First-principles data

Within r2SCAN+U, MgNiMnF6 in No. 102 is found to have a density of 3.97 g/cm³.

La2CuAu2 in No. 127 was studied in DFT (PBE), where its formation energy equals -0.5 eV per atom.

Within r2SCAN meta-GGA, ZrW3Al2C2 in No. 156 is found to have a lowest optical phonon at the zone centre (negative if imaginary) of 64.49 cm⁻¹.

Within DFT (PBE), CuAu-ordered GaAlN2 is found to have a lowest optical phonon at the zone centre (negative if imaginary) of 243.7 cm⁻¹.

iridium was studied in DFT (PBEsol), where its electron-phonon coupling constant λ equals 0.398 and its electrons' mean free path at 300 K equals 9.118 nm. When it is measured, the electron–phonon coupling constant is 0.34 (by McMillan's formula, from Tc and Debye temperature with mu* = 0.13).

Within DFT (PBE), ScZr3Cd4 in No. 229 is found to have a magnetic moment of 0.0 μB per atom.

Within r2SCAN+rVV10, CsZnAuCl4 in No. 5 is found to have a calculated band gap of 3.5 eV.

Within GW (G0W0@PBE), sodium telluride in No. 225 is found to have a calculated smallest direct gap of 3.517 eV.

Within r2SCAN+rVV10, Nb2O2Cl3F in C2 is found to have a density of 3.76 g/cm³, an energy above competing phases of 29 meV/atom and a cohesive energy of 5.37 eV/atom.

galena (lead sulphide) in No. 225 was studied in HSE06 hybrid DFT, where its calculated band gap equals 0.9 eV. When it is measured, the band gap is 0.4 eV (bulk).

Zr2Se3S3 in No. 6 was studied in HSE06+D3, where its formation energy equals -1.3 eV per atom.

Within DFT (PBE), Na2HgO2 in No. 139 is found to have a volume of 16 Å³ per atom. Experimentally, it has a volume of 15.49 Å³/atom (diffraction).